## Ba₂GaSnAs in P2₁/m, #11
HSE06 + spin-orbit coupling results
S (undoped, highest-σ direction, 300 K): 246 μV K⁻¹
S (undoped, highest-σ direction, 600 K): 141 μV K⁻¹
S (undoped, highest-σ direction, 900 K): 97 μV K⁻¹
thermopower S at 300 K (undoped, direction of second-highest electrical conductivity): -208 μV K⁻¹
thermopower S at 600 K (undoped, direction of second-highest electrical conductivity): -124 μV K⁻¹
thermopower S at 900 K (undoped, direction of second-highest electrical conductivity): -87 μV K⁻¹

## rock-salt BaSe
MS2 results
TO(Γ) frequency: 105 cm-1
measured: zone-centre TO phonon = 100 cm⁻¹

## Sr₂ScSbO₆ in P2₁/c, #14
HSE results
high-frequency dielectric constant: 3.72
n: 1.93
birefringence Δn: 0.009
below-gap reflectance: 0.100
electronic part of the polarisability (αel): 14.8 Å³ per formula unit

## Fm-3m Al(111) on P63/mmc Re(0001)
r2SCAN+rVV10 results
ideal work of separation: 4.86 J/m2
minimum distance across the interface d_min: 2.70 Å
contact potential difference: -1.06 eV

## BiMgF₅ in C2/c, #15
r²SCAN results
ΔE_hull: 61 meV/atom
cohesion energy: 4.27 eV atom⁻¹
theoretical density: 5.19 g/cm³
formation energy per atom including spin-orbit coupling: -2.987 eV atom⁻¹

## Zr₆MnGe₂ in P-62m, #189
r²SCAN results
compression modulus: 109 GPa

## K₂LiTiAs₂ in Ibam, #72
HSE results
calculated energy gap: 1.68 eV

## tetragonal AlGaAs₂ (112) [zincblende (110)]/spinel Mg₂GeO₄ (110) interface
r2SCAN+rVV10 with HSE06 band edges results
barrier height for holes going from AlGaAs₂ to Mg₂GeO₄: 2.80 eV
barrier height for electrons going from Mg₂GeO₄ to AlGaAs₂: -0.70 eV

## Sr2Ti2Bi2OF2 in I4/mmm
r2SCAN+rVV10 results
formation energy from the elements: -2.39 eV atom⁻¹

## pseudocubic Si₃P₄ in P-43m, #215, B atom occupying a Si lattice site, at the chemical potential limit most favorable to the defect
r2SCAN with HSE06 band edges results
remark: further charges may be stable
ΔHf (EF = E_VBM + Eg/2): 1.80 eV

## Ca2BiSb in R3m, (11-20) surface, 4.9 Å film
GGA-PBEsol results
surface electron affinity: 3.55 eV

## ScRuRh₂B in P4/mmm, #123
r²SCAN results
3d orbital population per Sc atom (occupied states): 1.7
band center ε_3d − EF of occupied Sc states: -2.14 eV
4d orbital population per Ru atom (occupied states): 7.3
band center ε_4d − EF of occupied Ru states: -2.18 eV
4d orbital population per Rh atom (occupied states): 8.2
band center ε_4d − EF of occupied Rh states: -2.89 eV

## Pnma BaCu2Se2(100) on R3m InSe(0001), fit 2
r2SCAN+rVV10 results
ideal work of separation: 0.517 J/m2
minimum distance across the interface d_min: 2.39 Å
interfacial dipole energy: 0.222 eV

## non-crystalline Al₀.₈Mg₀.₁₅Si₀.₀₅O₁.₄₅
r2SCAN+rVV10 results
remark: a learned potential made the glass; this method failed its lab check; its conductivities tend to be low
Allen–Feldman thermal conductivity κAF at T = 600 K: 1.81 W/m·K

## tetragonal Sn (110)/orthorhombic SrN₆ (011) stack
r2SCAN+rVV10 results
minimum distance across the interface d_min: 3.21 Å
interfacial dipole energy: 0.10 eV

## Bi₆Cu₃S₁₀I in Pnma, #62
HSE results
calculated energy gap: 1.42 eV

## Mn₄SiC₂As in P-6m2, #187
LDA results
remark: not the ground state; doubtful
transverse sound velocity vt of the polycrystalline aggregate: 3.186 km/s
Debye temperature (elastic): 493.0 K

## V2NiAl in P4/mmm
r²SCAN results
orbital-resolved DOS at EF for V 3d (eV⁻¹ per V atom): 1.31
orbital-resolved DOS at EF for Ni 3d (eV⁻¹ per Ni atom): 0.92
orbital-resolved DOS at EF for Al 3p (eV⁻¹ per Al atom): 0.19

## MnP-type IrSi in Pnma, #62
r²SCAN results
Ir–Si nearest-neighbor distance: 2.40 Å

## SnHg₃Se₄ in I-42m, #121
MS-PBEl results
remark: doubtful: the gap is so narrow that the bands may be inverted
electron effective mass: 0.24 m₀

## Zn₂FeGaTi₂(PO₄)₆ in R3, #146
r2SCAN+U results
calculated Eg^dir: 2.93 eV
calculated energy gap including spin-orbit interaction: 2.93 eV

## θ-Al₂O₃ in C2/m, #12, Ga atom occupying an Al lattice site paired with a Ga atom occupying an Al lattice site
HSE results
remark: some electrons of Ga_Al–Ga_Al(-2) may be the host's own; the host may rearrange around Ga_Al–Ga_Al(-2)
(-2/0) CTL above the VBM: 6.52 eV
(-2/0) CTL below the CBM: 0.05 eV

## Ge in P-3m1, Ta substituting for Ge, 1 in 36
r²SCAN results
total magnetic moment per cell: 1 μB
largest on-site spin moment: 0.576 μB

## Ba₃FeSbO₇ in I4mm, #107
r2SCAN+U and HSE06 results
second-order elastic constant C11: 218 GPa
second-order elastic constant C12: 75.9 GPa
second-order elastic constant C13: 64.0 GPa
second-order elastic constant C33: 117 GPa
second-order elastic constant C44: 45.7 GPa
second-order elastic constant C66: 88.2 GPa

## Fe3Co2Ni7 in C2, -1% biaxial strain in the (001) plane
GGA-PBEsol results
length of lattice vector a: 8.422 Å
unit-cell edge length b: 4.896 Å
c lattice constant: 6.068 Å
theoretical density: 9.243 g/cm³
average nearest-neighbor distance ⟨dNN⟩: 2.428 Å
minimum first-shell coordination distance d_min of Ni: 2.428 Å

## In₃AlN₄ in Pmm2, #25, neutral Al vacancy, supercell size: 32 atoms
r2SCAN+D3(BJ) results
total magnetic moment per cell: 3 μB
largest on-site spin moment: 0.571 μB

## NiInCr4Se8 in F-43m
r²SCAN results
mean on-site interatomic force constant (IFC) for Ni: 80 N/m
mean on-site interatomic force constant (IFC) for In: 148 N/m
mean on-site interatomic force constant (IFC) for Cr: 158 N/m
mean on-site interatomic force constant (IFC) for Se: 137 N/m

## Zn₃Mo₂O₉ in P2₁/m, #11
r²SCAN results
volume: 14.6 Å3/atom
measured: volume = 14.68 Å³/atom (diffraction)

## Y2FePt9 in P4/mmm
r²SCAN results
saturation magnetisation μ_0M_s: 0.31 T
spin polarization P at the Fermi energy: -2 %

## Hg₄CdTeS₄ in I-4m2, #119
r2SCAN+rVV10 results
contribution of {001} to the surface area of the equilibrium crystal shape (ECS): 36.4 %

## ScCu5Sn2 in P4/mmm
r²SCAN results
orbital-resolved DOS at EF for Sc 3d (eV⁻¹ per Sc atom): 0.91
orbital-resolved DOS at EF for Cu 3d (eV⁻¹ per Cu atom): 0.083
orbital-resolved DOS at EF for Sn 5s (eV⁻¹ per Sn atom): 0.028
orbital-resolved DOS at EF for Sn 5p (eV⁻¹ per Sn atom): 0.28

## BaCrSi4O10 in P4/ncc
HSE results
magnitude of the largest Cr magnetic moment within atomic spheres: 3.03 μB